Reported measurements

## ZrO2 (P21/c, powder): Heat of solution of dilute hydrogen in the bulk of monoclinic ZrO2 equilibrated with humid H2 at 410-760 °C; negative means exothermic (solubility rises on cooling). The H site was not determined, so this is dissolved H in general, not specifically H replacing O
Experimental results
value: -7.7 kJ/mol

## LiNbO3 (R-3, powder): Enthalpy of ilmenite-type NaNbO3 (all Li replaced by Na, x = 1) above that of the stable orthorhombic perovskite NaNbO3; positive means the ilmenite is metastable (uncertainty 1.3 kJ/mol)
Experimental results
value: 5.5 kJ/mol

## Ca2SiO4 (Pnma, powder, 1698 K): Enthalpy absorbed per mole of Ca2SiO4 when the orthorhombic alpha'H form turns into the hexagonal/trigonal alpha form on heating at 1425 C (positive: alpha lies higher). This is only the last step of the sequence gamma -> alpha'L -> alpha'H -> alpha, not the whole gamma-to-alpha difference
Experimental results
value: 13.305 kJ/mol

## AlNi3 (Pm-3m, polycrystal, 1512 K): Partial molar enthalpy of mixing of Ni in γ'-(Ni,Pt)3Al with 25.1 at.% Pt replacing Ni (23.8 at.% Al) at 1512 K, per mole of Ni, relative to pure solid Ni; positive is endothermic
Experimental results
value: 6.4 kJ/mol

## SiO2 (Cc, 298 K): Enthalpy of low tridymite (Cc) minus that of alpha-quartz (P3221) at 298 K, per mole of SiO2; positive means tridymite lies higher, so changing tridymite to alpha-quartz releases this much heat
Experimental results
value: 3.21 kJ/mol

## CeO2 (Fm-3m, powder): Partial molar enthalpy of oxygen incorporation (per mole of O atoms from O2 gas, filling vacancies and oxidising Pr3+ to Pr4+; negative is exothermic) in CeO2 with 20% of Ce replaced by Pr, at oxygen deficiency δ = 0.053
Experimental results
value: -103 kJ/mol

## ZnO (F-43m, powder, 302.75 K): Enthalpy of the rocksalt-to-wurtzite transition of ZnO at ambient pressure and 303 K, H(wurtzite) minus H(rocksalt) per mole of ZnO; negative means wurtzite is lower (zinc blende was not measured)
Experimental results
value: -11.7 kJ/mol

## CeO2 (Fm-3m): Regular-solution interaction parameter W for mixing ZrO2 into cubic CeO2, with ΔH_mix = W x(1−x) per mole of Ce1−xZrxO2, fitted to measured solubility limits (positive means mixing is endothermic)
Experimental results
value: 28 kJ/mol

## AlNi3 (Pm-3m, polycrystal, 1575 K): Partial molar enthalpy of mixing of Al in γ'-(Ni,Pt)3Al with 18.1 at.% Pt replacing Ni (24.0 at.% Al) at 1575 K, per mole of Al, relative to pure liquid Al; negative is exothermic (uncertainty 25 kJ/mol)
Experimental results
value: -207.8 kJ/mol